DFT results

Within r2SCAN, V6InGa (space group Pm-3) is found to have a spectral reflectance R(λ) at 450 nm of 54 %, a spectral reflectance R(λ) at 550 nm of 57 %, a spectral reflectance R(λ) at 633 nm of 53 % and a spectral reflectance R(λ) at 650 nm of 53 %. Within r2SCAN, Hf4Rh3Cu (space group I4/mmm) is found to have a bare Drude plasma energy of 4.77 eV, a minimum principal-axis bare plasma energy ħω_p,min of 4.40 eV, a first (lowest) plasmon energy of 12.49 eV, a Q_LSP (−ε′/ε″) at 633 nm of 0.54, a solar absorptivity of the opaque material of 39 % and a visible light transmission (VLT) through a 10 nm film of 44 %. Within r2SCAN, cubic LiIrAl2 (space group Fm-3m, #225) is found to have a colour parameter L* of 74, a colour parameter a* of 23, a color parameter b* of 8 and a metric chroma C*ab of 24. Within r2SCAN+rVV10, In(101) on LiCl(001) (rock salt structure) (remark: this method failed a lab check: a work of adhesion's change between two substrates) is found to have an ideal work of separation (W_sep) of 0.26 J/m^2 and an effective work of adhesion min(W_sep, 2γ_metal) of 0.26 J/m^2. Within r2SCAN+rVV10, Fm-3m Al(111) on P-62m CaAgAs(10-10) is found to have a smallest cross-interface atomic separation of 2.54 Å and a potential step due to the interface dipole of 0.406 eV. the junction between CdSe0.0625S0.9375 and Al0.75In0.25As, pseudomorphic on MgS0.8125Te0.1875(110) was studied in HSE06+SOC, where its valence band lineup (CdSe0.0625S0.9375 measured from Al0.75In0.25As) equals -1.107 eV, its calculated energy gap of CdSe0.0625S0.9375 equals 2.024 eV and its calculated energy gap of Al0.75In0.25As equals 1.936 eV. A substitutional arsenic impurity at the silicon site in tetragonal SrAg2GeSi (space group I4mm, #107) (1 of 5 replaced) was studied in HSE03, where its mean density of states in a window of roughly ±0.4 eV centred on EF equals 0.263 states/eV per atom. The (001) surface of Y4Al2O9 (space group P21/c) (ending in O over O and Y, from the bulk band edges) was studied in HSE06, where its surface ionization potential equals 7.18 eV. Mg2Au3Zn5 (space group Cmc21) was studied in r2SCAN, where its gold 5d density of states at the Fermi energy per eV per gold atom equals 0.038 and its zinc 3d density of states at the Fermi energy per eV per zinc atom equals 0.004. orthorhombic BaCu2HfTe4 (space group I222, #23) was studied in rMS-RPBEl, where its calculated Eg^dir equals 1.354 eV. triclinic C6H2B2Cl2O4 (space group P-1, #2) was studied in r2SCAN+D3(BJ), where its lattice parameter a equals 4.371 Å, its lattice parameter b equals 6.744 Å, its cell parameter along the c axis equals 7.474 Å, its crystal density equals 1.871 g/cc and its avg. NN distance rNN equals 1.348 Å. Experiment gives C6H2B2Cl2O4 (P-1) a = 4.411, b = 6.761, c = 7.515 Å (100 K, diffraction, on the paper's own axes). monoclinic Tl2W2O7 (space group P21/c, #14) was studied in r2SCAN, where its W–O nearest-neighbor distance equals 1.76 Å and its Tl–O nearest-neighbor distance equals 2.66 Å.